Crystal & Space group & Method & Result & measured \\
\hline
ordered Mg0.5Hg0.5Br2 & R-3m & HSE06 hybrid DFT & theoretical minimum direct band gap 3.24 eV; theoretical band gap with SOC 3.09 eV; theoretical spin-orbit-corrected direct band-gap energy 3.09 eV & - \\
ScTiCo & P-62m & r2SCAN meta-GGA & real relative permittivity (n² − k²) at 633 nm 7.5; imaginary relative permittivity (2nk) at 633 nm 19 & - \\
CdZn4Se4Te & Cm & PET-OMAD-S (machine-learned potential) & lowest q = 0 optical phonon frequency ν_opt (minus sign if imaginary) 45.65 cm⁻¹ & - \\
filled skutterudite EuOs4Sb12 & - & r²SCAN+rVV10 & plasma energy 1.94 eV; root mean square (RMS) electron velocity on the Fermi surface 2.05 ×10⁵ m/s; interconnect figure of merit ρλ 30.9 ×10⁻¹⁶ Ω m²; degree of spin polarization of the current 12 % & - \\
bandylite (H4CuBO4Cl) & - & HSE06 hybrid DFT & theoretical electronic gap between occupied and empty levels 3.563 eV; largest local magnetic moment (spin contribution) 0.809 μB & - \\
titanium(IV) sulfide & P6_3mc & r²SCAN+rVV10 & shear modulus G 24.9 GPa; Young's modulus of elasticity 62.0 GPa; Poisson's ratio (μ) 0.25; density 3.15 g/cm^3; modulus of hydrostatic compression 31.3 GPa; universal anisotropy index A^U 7.3 & TiS2 (P-3m1): bulk modulus = 45.9 GPa (by x-ray diffraction under pressure); TiS2 (hexagonal, P-3m1): density = 3.22 g/cm³ \\
Ba2Co(BO3)2 & C2/m & r²SCAN+U & shear modulus G 31.7 GPa; Young's modulus of elasticity 85.1 GPa; Poisson's ratio (μ) 0.34; density 5.42 g/cm^3; modulus of hydrostatic compression 76.6 GPa; universal anisotropy index A^U 4.3 & - \\
C10H8Cl2N2OPb & C2 & r²SCAN+rVV10 & electron occupation of the 2p subshell per nitrogen atom 2.9; centroid of the occupied N 2p PDOS (E_VBM = 0) -5.21 eV; electron occupation of the 1s subshell per hydrogen atom 0.7; centroid of the occupied H 1s PDOS (E_VBM = 0) -6.14 eV; electron occupation of the 6s subshell per lead atom 2.0; centroid of the occupied Pb 6s PDOS (E_VBM = 0) -5.66 eV & - \\